Compound	Space group	Case	Method	Result	measured
rock-salt sodium iodide (NaI)	-	-	PBEsol	mean linear expansion coefficient α at 300 K 41.90 10⁻⁶/K; mode-averaged Grüneisen parameter at T = 300 K 1.739; heat capacity Cp at 300 K 52.16 J/(mol K); absolute entropy at 298.15 K 97.72 J/(mol K)	linear thermal expansion coefficient 47 10⁻⁶/K (NaCl type), Grüneisen parameter 1.715 (rock salt, single crystal, 295 K, thermodynamic), heat capacity 54 J/(mol K) (323 K), standard entropy 98.53 J/(mol K) (298 K)
ordered In0.5Ga0.5O	R-3m	-	PBEsol	absolute entropy at 298.15 K 45.40 J/(mol K)	-
YSiH	Cmcm	element: H	r²SCAN, harmonic, at constant volume	lattice specific heat at 298 K in the harmonic approximation (r2SCAN) 51.0 J/(mol K)	-
LaIBr2	P2_1/m	-	a learned potential, harmonic, on a structure that the potential relaxed and DFT didn't	MLIP ratio of the top to the bottom of the first phonon gap (1 if gapless) 1; EZP (ML potential) 19.5 meV per atom; harmonic lattice entropy at 298 K from ML force field phonons 176.4 J/(mol K)	-
hexagonal lithium iodate (LiIO3)	-	-	PET-OMAD-S (machine-learned potential)	lowest optical phonon frequency at Γ (imaginary shown as negative) 135.8 cm⁻¹; mean linear expansion coefficient α at 300 K 25.29 10⁻⁶/K; linear thermal expansion coefficient perpendicular to the c axis at 300 K 22.02 10⁻⁶/K; αc at 300 K 31.83 10⁻⁶/K; mode-averaged Grüneisen parameter at T = 300 K 1.077; heat capacity Cp at 300 K 101.50 J/(mol K)	linear thermal expansion coefficient 28 10⁻⁶/K (in the basal plane), linear thermal expansion coefficient 46.1 10⁻⁶/K (α, single crystal, along c, 295 K), heat capacity 106 J/(mol K) (hexagonal)
CaSr2Ba4O7	Imm2	-	a learned potential, harmonic, at constant volume, on a structure that the potential relaxed and DFT didn't	lattice specific heat Cv at 298 K (harmonic phonons, ML potential) 319 J/(mol K)	-
FeVP	Pnma	-	PBEsol, quasi-harmonic to first order, at constant pressure, with the electrons' part, if any	isobaric heat capacity Cp at 300 K (PBEsol) 64.8 J/(mol K)	-
Hf5Si3C	P63/mcm	-	PBEsol, quasi-harmonic to first order, at constant pressure, with the electrons' part, if any	isobaric heat capacity Cp at 300 K (PBEsol) 203.4 J/(mol K)	-
AgPd3Sr2	P6_3/mmc	-	PBEsol, harmonic, at constant volume	constant-volume heat capacity at 298 K (PBEsol, harmonic approximation) 145.8 J/(mol K)	-
LiPt	P-6m2	-	PBEsol	lowest optical phonon frequency at Γ (imaginary shown as negative) 200.3 cm⁻¹; mean linear expansion coefficient α at 300 K 12.03 10⁻⁶/K; linear thermal expansion coefficient perpendicular to the c axis at 300 K 7.637 10⁻⁶/K; αc at 300 K 20.83 10⁻⁶/K; mode-averaged Grüneisen parameter at T = 300 K 1.598; heat capacity Cp at 300 K 44.74 J/(mol K)	-
galena (lead(II) sulfide) (PbS)	-	at 2 GPa	PBEsol	mean linear expansion coefficient α at 300 K 14.46 10⁻⁶/K; mode-averaged Grüneisen parameter at T = 300 K 1.856; heat capacity Cp at 300 K 49.26 J/(mol K); absolute entropy at 298.15 K 85.56 J/(mol K)	PbS (Fm-3m) at ambient pressure: heat capacity 11.83 cal/(mol K) (298 K); PbS (NaCl type, Fm-3m) at ambient pressure: Grüneisen parameter 2; PbS (cubic, Fm-3m) at ambient pressure: linear thermal expansion coefficient 19 10⁻⁶/K (single crystal), standard entropy 91.3 J/(mol K) (298 K)
InAuDy	P-62m	-	PBEsol, harmonic	vibrational entropy at 298 K (PBEsol) 135.3 J/(mol K); min ωph(q) over cell-doubling q (PBEsol, < 0 if imaginary) 18 cm⁻¹; highest Γ-point phonon frequency without LO-TO splitting (PBEsol) 157 cm⁻¹; average phonon frequency (PBEsol) 100 cm⁻¹; E_ZPE from PBEsol phonons 18.7 meV per atom; top-to-bottom frequency ratio of the lowest-lying gap in the PBEsol phonon spectrum (1 when there is no gap) 1	-
Li2PdGa	F-43m	-	PBEsol	lowest optical phonon frequency at Γ (imaginary shown as negative) 159.4 cm⁻¹; mean linear expansion coefficient α at 300 K 18.13 10⁻⁶/K; mode-averaged Grüneisen parameter at T = 300 K 1.550; heat capacity Cp at 300 K 90.68 J/(mol K); absolute entropy at 298.15 K 112.00 J/(mol K)	-
AlZn2SbN4	Pc	element: Sb	a learned potential, harmonic, on a structure that the potential relaxed and DFT didn't	MLIP ratio of the top to the bottom of the first phonon gap (1 if gapless) 1.31; EZP (ML potential) 77.5 meV per atom; harmonic lattice entropy at 298 K from ML force field phonons 135.2 J/(mol K); MLIP-predicted mean antimony phonon frequency 220 cm⁻¹; 1D u_rms (Sb, 298 K, ML potential) 0.055 Å	-
trigonal magnesium antimonide (Mg3Sb2)	-	at 1 GPa	PBEsol	lowest optical phonon frequency at Γ (imaginary shown as negative) 75.95 cm⁻¹; mean linear expansion coefficient α at 300 K 15.56 10⁻⁶/K; mode-averaged Grüneisen parameter at T = 300 K 1.489; heat capacity Cp at 300 K 120.45 J/(mol K); absolute entropy at 298.15 K 181.80 J/(mol K)	Mg3Sb2 (P-3m1) at ambient pressure: linear thermal expansion coefficient 22.3 10⁻⁶/K (polycrystal, 300 to 773 K, dilatometry), heat capacity 120 J/(mol K) (290 to 373 K); Mg3Sb2 (hexagonal, P-3m1) at ambient pressure: standard entropy 136.6 J/(mol K) (298 K)
A15 V3Sb	-	-	PET-OMAD-S (machine-learned potential)	lowest optical phonon frequency at Γ (imaginary shown as negative) 115.3 cm⁻¹; mean linear expansion coefficient α at 300 K 8.746 10⁻⁶/K; mode-averaged Grüneisen parameter at T = 300 K 1.780; heat capacity Cp at 300 K 92.20 J/(mol K); absolute entropy at 298.15 K 106.44 J/(mol K)	-